NbVS4 (Cmm2); r²SCAN+rVV10; quadrupole coupling size (V): 6.10 MHz; highest NQR line (V): 1.26 MHz
Mo5Pd (Cmmm); optPBE-vdW; density of states within about 0.2 eV of the Fermi level: 0.955 states/eV per atom
La4ZnAl (C2/m); r²SCAN; electrons per atom (filled shells, La 5d): 2.4; band centre from the Fermi level (filled shells, La 5d): -1.31 eV; electrons per atom (filled shells, La 4f): 0.1; band centre from the Fermi level (filled shells, La 4f): -0.81 eV; electrons per atom (filled shells, Zn 3d): 9.9; band centre from the Fermi level (filled shells, Zn 3d): -7.21 eV
RbGeIO6 (P312); r²SCAN (remark: without LO-TO splitting); highest zone-center phonon: 714 cm-1
BeHgZn2Te4 (R3m); PET-OMAD-S (machine-learned potential); lowest optical phonon at the zone centre (negative if imaginary): 19.35 cm⁻¹
dicalcium cuprate (Ca2CuO3) (Immm); r²SCAN+U+rVV10; volume: 12.3 Å³/atom [experiment: volume 12.56 Å³/atom (diffraction)]
Bi6Cr2O15 (Ccc2), (010) surface, ending in O over Bi; r²SCAN; surface energy: 0.39 J/m2
Ti4CoZn3 (P4/mmm), (110) face, 4.3 Å film; r²SCAN; density of states within about 0.2 eV of the Fermi level: 0.711 states/eV per atom; spin polarisation near the Fermi level: 15.03 %; largest spin moment on one atom: 1.227 μB
SrPd2Bi2 (P2_1/m); r²SCAN+rVV10; shear modulus: 17 GPa; Young's modulus: 47 GPa
Fr3TlF6 (P2_1/c); r²SCAN; volume: 24.8 Å³/atom
SmTl (Pm-3m), (110) face, 8.2 Å film; GGA-PBEsol; density of states within about 0.2 eV of the Fermi level: 5.294 states/eV per atom; spin polarisation near the Fermi level: 86.99 %; largest spin moment on one atom: 5.781 μB
Mn6NiGaN2 (Fm-3m); r²SCAN; site moments (Mn): 3.07 μB; site moments (Ni): 0.82 μB; site moments (Ga): -0.24 μB; site moments (N): -0.05 μB
RbK2GdCr2O8 (C2); r²SCAN+U; nearest neighbours (Cr–O): 1.63 Å; nearest neighbours (Gd–O): 2.24 Å; nearest neighbours (K–O): 2.62 Å; nearest neighbours (Rb–O): 3.02 Å
Ni3Fe2Co2 (Imm2); GGA-PBEsol; density of states within about 0.2 eV of the Fermi level: 0.918 states/eV per atom; spin polarisation near the Fermi level: -60.71 %; largest spin moment on one atom: 2.600 μB
C10H16N2Se2 (P-1), at 1 GPa; BEEF-vdW; volume: 10.4 Å³/atom
Y2TiNi4Ge3 (P-4m2); r²SCAN; formation energy: -0.69 eV/atom